## magnesium zinc sulfide (Mg₂ZnS₃) [Cc]
HSE06 hybrid DFT results
calculated direct gap Eg^dir: 4.07 eV
density: 2.67 g/cm^3
E_compound − E_competing phases: 22 meV/atom

## Rb2Ag2HfO4 [C222]
rMS-RPBEl results
hole eff. mass (directional harmonic avg.): 1.510 m0

## non-crystalline Si-Al-O-N (cation ratio Si:Al = 59:41, N/(N+O) = 0.22)
HSE06 hybrid DFT results
remark: a learned potential made the glass
calculated Eg including tail states: 4.707 eV

## TaPd₅Zn₄ intermetallic [P4/mmm], neutral point defect v_Zn (site 1 of 2), 40-atom cell, from the pure elements
DFT (PBEsol) results
E_form: 1.68 eV

## mitrofanovite Pt₃Te₄ [R-3m], at 300 K
r2SCAN+rVV10 results
phonon frequency below which 50% of the heat is carried: 50 cm⁻¹
phonon frequency below which 90% of the heat is carried: 89 cm⁻¹

## Ag2Mn3Cl8 [R-3m]
HSE06 hybrid DFT results
calculated direct gap Eg^dir: 4.33 eV

## monoclinic zirconia, Sr_Zr–Sr_Zr center
PBE0 results
remark: the host may rearrange around Sr_Zr–Sr_Zr(0); the host may rearrange around Sr_Zr(0)
E_bind (isolated defects minus complex) for (Sr_Zr–Sr_Zr) (q = 0) formed from Sr_Zr (q = 0) + Sr_Zr (q = 0): 1.41 eV

## magnesium palladium oxide (MgPdO₃) [P6₃/mmc]
MGGAC results
hole eff. mass (directional harmonic avg.): 2.158 m0

## RuZn₁₅ intermetallic [P-6m2]
r2SCAN meta-GGA results
enthalpy of formation: -0.04 eV/atom

## ZrTiMo₁₄ intermetallic [Cmmm]
r2SCAN meta-GGA results
average Bader charge of Zr: 1.14 e
average Bader charge of Ti: 1.19 e
average Bader charge of Mo: -0.17 e

## Ca₂ZnIn intermetallic [P4/mmm]
r2SCAN meta-GGA results
intensity reflection coefficient at 450 nm: 59 %
intensity reflection coefficient at 550 nm: 51 %
intensity reflection coefficient at 633 nm: 58 %
intensity reflection coefficient at 650 nm: 58 %

## SrSF [Cmce]
r2SCAN shifted to the HSE06 gap results
real part of the refractive index for E ∥ a at 589 nm: 1.81
refractive index n along [010] at λ = 589 nm: 2.05
refractive index along the c axis at 589 nm: 2.05

## barium vanadium oxide (BaV₄O₉) [P2/c]
HSE06 hybrid DFT results
largest sphere-integrated V moment magnitude: 0.76 μ_B

## ZnInGaS4 [I-4], at 600 K
r2SCAN meta-GGA results
median heat-carrier MFP: 66 nm
median phonon group velocity (heat-carrying modes): 2.5 km s⁻¹
κ-weighted median phonon relaxation time: 25 ps

## Fe₃Pd₃Pt₂ intermetallic [Cmmm]
r2SCAN meta-GGA results
mean Fe Bader volume: 10.5 Å³
mean Pd Bader volume: 15.2 Å³
mean Pt Bader volume: 18.2 Å³

## Na₂Ge₂S₅ [Cmcm]
r2SCAN meta-GGA results
me* along a: 0.84 m0
electron effective mass along b: 0.99 m0
electron effective mass along the c axis: 1.4 m0

## Rh2Pt6Zn [C2/m]
r2SCAN meta-GGA results
Rh-4d N(EF) per eV per Rh atom: 1.73
Pt-5d N(EF) per eV per Pt atom: 0.96
Zn-3d N(EF) per eV per Zn atom: 0.018

## SnGe2F8 [C2/m]
r2SCAN and r2SCAN+rVV10 results
maximum polar-mode LO frequency ωLO: 622 cm⁻¹

## amorphous Ga41In32Zn27 oxide
r2SCAN+rVV10 results
remark: a learned potential made the glass
density: 5.81 g/cm^3

## NH4AgMoSe4 [P1]
r2SCAN+rVV10 shifted to the HSE06 gap results
calculated absorption onset relative to the band gap: 0.34 eV
direct absorption onset at α = 10 μm⁻¹: 1.82 eV
direct absorption coefficient at 589 nm: 35 per μm
ideal solar conversion efficiency of a 0.5 micron thick PV cell without phonon-assisted absorption: 21.4 %

## MnNi₅ intermetallic [P-62m]
HSE12s results
density of states N(E) averaged over approximately EF ± 0.2 eV: 0.299 states/eV per atom
spin polarization around the Fermi energy: -29.82 %
largest local magnetic moment (spin contribution): 4.383 μ_B

## Zr2TiNi2 [Immm]
r2SCAN meta-GGA results
L* (CIELAB colour): 80
CIE a*: 5
CIELAB yellow-blue coordinate b*: 5
C*: 7

## TaO₂ (tantalum dioxide) [P2₁/c]
DFT (PBEsol) results
volume per atom: 11.5 A^3/atom
experiment: TaO2 (I41/a): volume 11.31 Å³/atom (diffraction)

## Zr₃Mo₃P₂N [P-62m]
r2SCAN with the coupling to phonons results
linear specific heat coefficient γel (r2SCAN, incl. any SOC correction): 10.31 mJ/(mol K²)